Laboratory data

When Co2TiO4 (alloy, Fd-3m, Z = 8, powder X-ray diffraction) is measured, the conventional cell volume is 604 Å³.
When La2Co7 (β, Gd2Co7 type, R-3m, hexagonal axes, Z = 6) is measured, the conventional cell volume is 830 Å³.
Researchers measured MnTl2GeTe4 (I-42m, Z = 2) and found that its conventional cell volume is 491 Å³.
Researchers measured WO3 (P4/ncc, Z = 4, diffraction) and found that its conventional cell volume is 220 Å³.
Researchers measured CaMn(CO3)2 (kutnahorite (dolomite type), R-3, hexagonal axes, Z = 3) and found that its conventional cell volume is 336 Å³.
Researchers measured C3H3O2N (Pc, 36 atoms per cell, 298 K, diffraction) and found that its conventional cell volume is 339 Å³.
When Fe2Nb (C14, P63/mmc, Z = 4, 298 K) is measured, the conventional cell volume is 159 Å³.
Researchers measured Cs2NaAmCl6 (Fm-3m, 40 atoms per cell, X-ray diffraction) and found that its conventional cell volume is 1280 Å³.
Researchers measured Na3PS4 (tetragonal, P-421c, Z = 2, powder XRD) and found that its conventional cell volume is 343 Å³.
Researchers measured FeH12C2N2Cl4 (Pccn, Z = 4, 223 K, diffraction) and found that its conventional cell volume is 988 Å³.
When MnSe (α, B1, Fm-3m, Z = 4) is measured, the conventional cell volume is 163 Å³.
When Hf2InC (P63/mmc, 8 atoms per cell, powder) is measured, the conventional cell volume is 140 Å³.
When PbCl4 (C2/c, Z = 4, 150 K, diffraction) is measured, the conventional cell volume is 608 Å³.
When BaAu2S2 (I41/amd, 20 atoms per cell, 293 K, diffraction) is measured, the conventional cell volume is 522 Å³.
When CaH2CClO3 (C2/m, Z = 4, diffraction) is measured, the conventional cell volume is 380 Å³.
When K3Cu11Te16 (Imma, Z = 4, diffraction) is measured, the conventional cell volume is 3220 Å³.